Computed values

At the PBE level, TaMn2Si (space group Fm-3m) shows a largest atom-resolved magnetic moment of 0.56 μ_B, a spontaneous magnetization of 0.22 T, a spin polarization ratio at the Fermi energy (absolute value) of 85 % and an energetic preference for ferromagnetism over the lowest-lying alternative ordering of 13 meV per magnetic atom. At the r2SCAN level, Sr3H5 (space group P63/mcm) shows a largest atom-resolved magnetic moment of 0.04 μ_B, a spontaneous magnetization of 0.08 T, a spin polarization ratio at the Fermi energy (absolute value) of 30 % and an energetic preference for ferromagnetism over the lowest-lying alternative ordering of 6 meV per magnetic atom. At the r2SCAN level, CoO2H2 (space group C2/m) shows a largest atom-resolved magnetic moment of 2.59 μ_B, a spontaneous magnetization of 0.00 T and an energetic preference for ferromagnetism over the lowest-lying alternative ordering of -1 meV per magnetic atom. According to PBE, Rh4V2GeAs (space group P4/mmm) has a largest atom-resolved magnetic moment of 1.23 μ_B, a spontaneous magnetization of 0.00 T, a spin polarization ratio at the Fermi energy (absolute value) of 0.0 % and an energetic preference for ferromagnetism over the lowest-lying alternative ordering of -4.4 meV per magnetic atom. At the r2SCAN level, Fe2Mn2Sr4O9 (space group I4mm) shows a largest atom-resolved magnetic moment of 3.52 μ_B, a spontaneous magnetization of 0.31 T, a spin polarization ratio at the Fermi energy (absolute value) of 98 % and an energetic preference for ferromagnetism over the lowest-lying alternative ordering of -80 meV per magnetic atom. At the r2SCAN+U level, CoGeF8 (space group P21/c) (remark: the magnetic order is undecided) shows a largest atom-resolved magnetic moment of 2.29 μ_B, a spontaneous magnetization of 0.28 T and an energetic preference for ferromagnetism over the lowest-lying alternative ordering of 0.0 meV per magnetic atom. According to HSE06, NaMn2AuP2 (space group I4mm) has a largest atom-resolved magnetic moment of 4.10 μ_B and a spontaneous magnetization of 0.00 T. According to r2SCAN, FeVO4 (space group Pnc2) has a largest atom-resolved magnetic moment of 3.79 μ_B, a spontaneous magnetization of 0.00 T and an energetic preference for ferromagnetism over the lowest-lying alternative ordering of -105 meV per magnetic atom. Measurements on FeVO4 (P-1) find an ordered moment of 4.51 μB (for Fe, the largest of three sites, along the ellipse's major axis, at 2 K, by neutron diffraction). At the r2SCAN+U level, NiMn2Cl6 (space group C2/m) shows a largest atom-resolved magnetic moment of 4.48 μ_B, a spontaneous magnetization of 0.48 T and an energetic preference for ferromagnetism over the lowest-lying alternative ordering of -30 meV per magnetic atom. According to r2SCAN+rVV10, MnRb2Cl4 (space group I4/mmm) has a largest atom-resolved magnetic moment of 4.38 μ_B, a spontaneous magnetization of 0.00 T and an energetic preference for ferromagnetism over the lowest-lying alternative ordering of -55 meV per magnetic atom. Measurements on it find an ordered moment of 4.4 μB (tetragonal, for Mn, 4.2 K). According to r2SCAN+U, Mn2BeO4 (space group Pnma) has a largest atom-resolved magnetic moment of 3.32 μ_B, a spontaneous magnetization of 0.00 T and an energetic preference for ferromagnetism over the lowest-lying alternative ordering of -49 meV per magnetic atom. At the r2SCAN+U level, NiCrO3 (space group R3c) shows a largest atom-resolved magnetic moment of 2.23 μ_B, a spontaneous magnetization of 0.99 T, a spin polarization ratio at the Fermi energy (absolute value) of 100 % and an energetic preference for ferromagnetism over the lowest-lying alternative ordering of 43 meV per magnetic atom.